Calculated properties

Calculations on orthorhombic Zn<sub>3</sub>LaP<sub>3</sub> (Pnma) with r²SCAN yield a mean electron effective mass of 0.35 electron masses.
With PET-OMat-S+D3(BJ) (machine-learned potential), we obtain for a sheet of InSbS (C2/m) (2 layers) a cleavage energy of 0.4 J/m².
Calculations on tetragonal PtAuPd<sub>6</sub> (P4/mmm) with HSE yield a formation energy of 0.0 eV per atom.
Calculations on holes in rhombohedral ordered Sr<sub>3.5</sub>Ca<sub>0.5</sub>PdO<sub>6</sub> (R32) with r2SCAN+SOC yield a Seebeck coefficient at 300 K (doping 1e+18 per cm³) of 583 μV/K, a Seebeck coefficient at 300 K (doping 1e+19 per cm³) of 386 μV/K, a Seebeck coefficient at 300 K (doping 1e+20 per cm³) of 204 μV/K and a Seebeck coefficient at 300 K (doping 1e+21 per cm³) of 94 μV/K.
Calculations on VFeO<sub>4</sub>-II with HSE yield a largest atomic moment of 4.04 μB, a magnetisation of 0.00 T and a lead of parallel spins over the best other order of -19 meV per magnetic atom. When VFeO4 (P-1) is measured, the ordered moment is 4.51 μB (for Fe, the largest of three sites, along the ellipse's major axis, at 2 K, by neutron diffraction).
With r2SCAN+rVV10 with HSE06 band edges, we obtain for vanadium on the Ga site in monoclinic GaIn<sub>2</sub>BiS<sub>6</sub> (P2<sub>1</sub>/m) (in the growth environment that most promotes this defect) a formation energy with Fermi level in mid gap of 1.01 eV.
With r2SCAN+rVV10, we obtain for α-NaFeO2-type BiKSe<sub>2</sub> a mean electron effective mass of 0.22 electron masses.
Calculations on tetragonal Pd<sub>5</sub>ScP (P4/mmm) with HSE yield a theoretical band gap of 0.0 eV.
Calculations on triclinic C<sub>11</sub>H<sub>24</sub>Cl<sub>6</sub>Al<sub>2</sub>Te<sub>2</sub> (P-1) with HSE06+D3 yield a theoretical smallest direct gap of 5.260 eV and a hole mass (harmonic mean over directions) of 8.811 m_e.
Calculations on K2Cu3(SeO3)4 (P-1) with r²SCAN yield an elastic constant (C44) of 7.0 GPa, an elastic constant (C55) of 18.9 GPa, an elastic constant (C66) of 20.2 GPa, an elastic constant (C14) of -6.3 GPa, an elastic constant (C15) of -1.2 GPa and an elastic constant (C16) of 4.5 GPa.
With r2SCAN+rVV10, we obtain for tetragonal Sr(OH)Cl·2H<sub>2</sub>O (P4/nmm) an electron mass (in the ab plane) of 0.46 m_e and an electron mass (along c) of 0.51 m_e.
With r²SCAN, we obtain for cubic ZnPtMnCr (F-43m) a reflectance (450 nm) of 46 %, a reflectance (550 nm) of 46 %, a reflectance (633 nm) of 46 % and a reflectance (650 nm) of 46 %.
Calculations on tetragonal Rh<sub>4</sub>NiSr<sub>2</sub>As<sub>3</sub> (P-4m2) with r2SCAN+SOC yield a magnetic anisotropy constant of -0.22 MJ/m³, a magnetic anisotropy energy of -0.24 meV per magnetic atom and a spin magnetisation of 0.06 T.
With DD-RSH-CAM, we obtain for the N vacancy in w-BN (remark: further charges may be stable) a transition level above valence band (+3/+2) of 0.88 eV, a transition level below conduction band (+3/+2) of 6.49 eV, a transition level above valence band (+2/+1) of 1.03 eV, a transition level below conduction band (+2/+1) of 6.35 eV, a transition level above valence band (+1/-3) of 4.77 eV and a transition level below conduction band (+1/-3) of 2.60 eV.
Calculations on triclinic C<sub>6</sub>H<sub>3</sub>ONCl<sub>4</sub> (P-1) with r2SCAN+rVV10 yield an energy above hull of 235 meV/atom, a cohesive energy of 4.61 eV/atom and a density of 1.86 g/cm³.
With r²SCAN, we obtain for a (010)-oriented surface of orthorhombic ordered Ta<sub>0.25</sub>Nb<sub>0.75</sub>C (Cmmm) a surface energy of 1.5 J/m².